{"formula": "Cs2MnAt4", "sg": "I-42m", "xc": "r²SCAN+rVV10", "theoretical density [g cm⁻³]": 5.64, "energy relative to competing phases [meV per atom]": 47}
{"formula": "RbTe4", "sg": "P21/c", "xc": "DFT-HSE06", "calculated E_gap [eV]": 0.75}
{"formula": "alpha-calcium", "case": "(111)-plane biaxial strain: +2%", "measured": "unstrained Ca (Fm-3m): volume = 43.63 Å³/atom (299 K, diffraction)", "xc": "DFT-r2SCAN", "mean atomic volume [Å³ per atom]": 44.5}
{"formula": "AlVO₄ (aluminium vanadate)", "sg": "C2/m", "xc": "r²SCAN+rVV10", "theoretical density [g cm⁻³]": 3.73, "energy relative to competing phases [meV per atom]": -28, "atomisation energy per atom [eV per atom]": 6.24}
{"formula": "cobalt palladium platinum silicide Co₂Pd₂Pt₆Si", "sg": "P4/mmm", "xc": "DFT-r2SCAN", "mean atomic volume [Å³ per atom]": 14.8}
{"formula": "ordered RbBr₀.₅I₀.₅(110)", "sg": "P4/mmm", "case": "film thickness 14.2 Å", "xc": "PBE+D4", "VBM depth below vacuum [eV]": 5.71}
{"formula": "Ni-Cu-Al compound NiCu₂Al₃", "sg": "P4/mmm", "xc": "DFT-PBEsol", "unit-cell parameter a [Å]": 2.956, "c lattice constant [Å]": 8.558, "theoretical density [g cm⁻³]": 5.922, "average distance from each atom to its closest neighbor [Å]": 2.517}
{"formula": "AlBN2", "sg": "P-4m2", "xc": "DFT-PBEsol", "wavenumber of the lowest-lying optical phonon at the Brillouin zone centre (negative if imaginary) [cm-1]": 423.5, "average lattice thermal conductivity at 300 K [W m-1 K-1]": 114.7, "lattice thermal conductivity κ_⊥ (normal to c) at 300 K [W m-1 K-1]": 122.9, "c-axis κ_lat at 300 K [W m-1 K-1]": 98.40, "isotopically pure lattice thermal conductivity κ_pure at 300 K, averaged over x, y and z [W m-1 K-1]": 117.5}